InGd2CaS (space group P4/mmm, no. 123) was studied in PBEsol (remark: not the ground state), where its softest optical mode frequency at q = 0 (negative if unstable) equals 43.60 1/cm.
PtLi2K2O4 (space group C2/m, no. 12) (uniaxial strain ε = +0.5% along [001]) was studied in PBEsol, where its softest optical mode frequency at q = 0 (negative if unstable) equals 84.73 1/cm.
Within PBEsol, LiNa3Cs2AsP (space group Pm, no. 6) is found to have a softest optical mode frequency at q = 0 (negative if unstable) of 39.39 1/cm.
GaHg3Sr (space group I4mm, no. 107) was studied in HSE06, where its softest optical mode frequency at q = 0 (negative if unstable) equals 29.52 1/cm.
La2YFe3Si6 (space group C2/m) was studied in HSE06, where its softest optical mode frequency at q = 0 (negative if unstable) equals 100.5 1/cm.
Within HISS, MoP (space group P-6m2) (+2% biaxial strain in the (11-20) plane) is found to have a softest optical mode frequency at q = 0 (negative if unstable) of 408.4 1/cm.
InCdRbF6 (space group P312, no. 149) was studied in r²SCAN+D3(BJ)-ATM, where its softest optical mode frequency at q = 0 (negative if unstable) equals 60.90 1/cm, its mean clamped-ion dielectric constant equals 2.008, its long-wavelength refractive index n∞ averaged over polarisation directions equals 1.417 and its optical anisotropy Δn (ne − no) equals -0.058.
Within PET-OMat-S (machine-learned potential), ordered AlAs0.2Sb0.8 (space group R3m, no. 160) (uniaxial strain ε = +1% along [1-100]) is found to have a softest optical mode frequency at q = 0 (negative if unstable) of 37.73 1/cm.
BeCs4As2 (space group R-3m, no. 166) (in the Cs4BeP2 lattice) was studied in MACE-MPA-0 (machine-learned potential), where its softest optical mode frequency at q = 0 (negative if unstable) equals 27.94 1/cm.
ordered Ta1.5Nb1.5Pt (space group R32, no. 155) was studied in PBEsol, where its softest optical mode frequency at q = 0 (negative if unstable) equals 71.08 1/cm.
Within HSE06, CsNaZnO2 (space group C2/c) is found to have a softest optical mode frequency at q = 0 (negative if unstable) of 54.29 1/cm.
NiAlF6 (space group R-3, no. 148) (in the CrNiF6 lattice) was studied in PET-OMat-S (machine-learned potential), where its softest optical mode frequency at q = 0 (negative if unstable) equals 104.5 1/cm.
Sn7S5SeTe (space group R3m) was studied in r2SCAN, where its softest optical mode frequency at q = 0 (negative if unstable) equals -78.53 1/cm.
Fe3Ge (space group Fm-3m) was studied in HSE06, where its softest optical mode frequency at q = 0 (negative if unstable) equals 165.1 1/cm.
CdSr2BaTe4 (space group P2/m, no. 10) was studied in PBEsol, where its softest optical mode frequency at q = 0 (negative if unstable) equals -37.26 1/cm.
InTlCl2F4 (space group C2/m, no. 12) was studied in PBEsol, where its softest optical mode frequency at q = 0 (negative if unstable) equals 44.64 1/cm.
Within PBEsol, Al5ScN6 (space group P3m1, no. 156) is found to have a softest optical mode frequency at q = 0 (negative if unstable) of 86.45 1/cm, a mean clamped-ion dielectric constant of 5.088, a mean κ_lat (T = 300 K) of 99.38 W/m-K, a lattice contribution to the thermal conductivity normal to the c axis at 300 K of 130.7 W/m-K, a mean κ_lat of the monoisotopic crystal at T = 300 K of 99.47 W/m-K and a long-wavelength refractive index n∞ averaged over polarisation directions of 2.256.
Within PET-OMat-S (machine-learned potential), Al6Cu2RhPt3 (space group I4mm, no. 107) (biaxial ε∥ = -2%, (001) plane) is found to have a softest optical mode frequency at q = 0 (negative if unstable) of 53.42 1/cm.
LiAu2SbS4 (space group I-4) was studied in r2SCAN, where its softest optical mode frequency at q = 0 (negative if unstable) equals -36.53 1/cm.
Within MACE-MPA-0 (machine-learned potential), Pd3CdMgSi (space group R3m, no. 160) (ε = +1.6% along [1-100], all other strain components zero) is found to have a softest optical mode frequency at q = 0 (negative if unstable) of -39.07 1/cm.
Within LDA, r-boron nitride (space group R3m, no. 160) (4.5 GPa) is found to have a softest optical mode frequency at q = 0 (negative if unstable) of 694.7 1/cm.
ordered Si0.5Sn0.5 (space group R3m, no. 160) was studied in PBEsol, where its softest optical mode frequency at q = 0 (negative if unstable) equals 31.30 1/cm, its mean κ_lat (T = 300 K) equals 47.79 W/m-K, its lattice contribution to the thermal conductivity normal to the c axis at 300 K equals 51.00 W/m-K, its lattice thermal conductivity parallel to c (300 K) equals 41.38 W/m-K and its mean κ_lat of the monoisotopic crystal at T = 300 K equals 55.64 W/m-K.
silver indium selenide (space group P3m1, no. 156) was studied in PBEsol, where its softest optical mode frequency at q = 0 (negative if unstable) equals 26.30 1/cm.
Mg2CdHgTe4 (space group I-4) was studied in PET-OMat-S (machine-learned potential), where its softest optical mode frequency at q = 0 (negative if unstable) equals 31.75 1/cm.
SnLa3O (space group Pm-3m, no. 221) was studied in SevenNet-l3i5 (machine-learned potential), where its softest optical mode frequency at q = 0 (negative if unstable) equals 15.10 1/cm.
Mg3Ga2O6 (space group R3m) (-2.4% biaxial strain in the (0001) plane) was studied in r2SCAN, where its softest optical mode frequency at q = 0 (negative if unstable) equals 62.36 1/cm, its mean clamped-ion dielectric constant equals 3.271, its long-wavelength refractive index n∞ averaged over polarisation directions equals 1.808 and its optical anisotropy Δn (ne − no) equals -0.037.
Within r2SCAN, ordered InP0.4Sb0.6 (space group R3m, no. 160) is found to have a softest optical mode frequency at q = 0 (negative if unstable) of 27.73 1/cm and a lattice contribution to the thermal conductivity normal to the c axis at 300 K of 10.76 W/m-K.
Within PBEsol, strontium metaborate (space group Cccm, no. 66) is found to have a softest optical mode frequency at q = 0 (negative if unstable) of 45.54 1/cm, a mean clamped-ion dielectric constant of 2.922 and a long-wavelength refractive index n∞ averaged over polarisation directions of 1.709. In the lab, SrB2O4 (Pbcn) shows a refractive index of 1.65 (powder, at 589 nm, middle principal value, grain immersion).
Within PET-OMat-S (machine-learned potential), In5N2PAs2 (space group R3m, no. 160) is found to have a softest optical mode frequency at q = 0 (negative if unstable) of 32.01 1/cm.
Within PET-OMat-S (machine-learned potential), Ta2GeB (space group P63/mmc) is found to have a softest optical mode frequency at q = 0 (negative if unstable) of 73.30 1/cm.
Within PET-OMAD-S (machine-learned potential), Al5InSb6 (space group P3m1, no. 156) is found to have a softest optical mode frequency at q = 0 (negative if unstable) of 27.83 1/cm.
TiCs2Se3 (space group Cmcm, no. 63) (in the Cs2ZrSe3 lattice) was studied in MACE-MPA-0+D3(BJ) (machine-learned potential), where its softest optical mode frequency at q = 0 (negative if unstable) equals 19.10 1/cm.